crystal & symmetry & case & method & remark & result & experiment \\
\hline
AgAsCa & Pnma & - & HSE06 & - & theoretical band-gap energy 0.33 eV & - \\
Al$_2$Ca$_2$Zn & C2/m & - & r²SCAN & - & density of states at the Fermi level 0.60 per eV per atom & - \\
L21 FeRu$_2$Sn & - & - & r²SCAN & metallic, and in good metals electrons carry most of the heat & ratio of bulk modulus to shear modulus 2.16; longitudinal wave speed c$_L$ 5.79 km/s; shear sound velocity 3.09 km/s; average sound speed v$_{avg}$ 3.46 km/s; Debye temperature 419 K; lower limit of lattice thermal conductivity 1.1 W/mK & - \\
MnSb$_3$Zr$_5$ & P$\bar{6}$2m & (0001) face, top layer a half-occupied layer of Zr, then Mn & r²SCAN & - & work function φ 3.34 eV & - \\
CaOSZn & P6$_3$mc & r2SCAN-optimized structure & G0W0@HSE06 & - & theoretical smallest valence-to-conduction band separation at the same k-point 4.81 eV & band gap = 3.7 eV (experimental value quoted from Sambrook et al. 2007) \\
Y2RhGe2 & P4/mbm & - & r²SCAN & - & L* value 74; colour parameter a* 1; CIE b* 0.00; CIE 1976 a,b chroma 1 & - \\
3R-S$_2$W & R3m & shear strain of +1.5% between the [1$\bar{1}$00] and [11$\bar{2}$0] directions & GFN1-xTB (tight binding) & without LO-TO splitting & top zone-centre optical mode 445 cm⁻¹ & S2W (P63/mmc): highest zone-centre phonon = 438 cm⁻¹ (at 300 K, by infrared reflectance, on a pressed pellet) \\
Au$_3$CuLa$_3$ & Imm2 & - & r²SCAN & metallic, and in good metals electrons carry most of the heat & ratio of bulk modulus to shear modulus 5.19; longitudinal wave speed c$_L$ 2.98 km/s; shear sound velocity 1.16 km/s; average sound speed v$_{avg}$ 1.32 km/s; Debye temperature 133 K; lower limit of lattice thermal conductivity 0.34 W/mK & - \\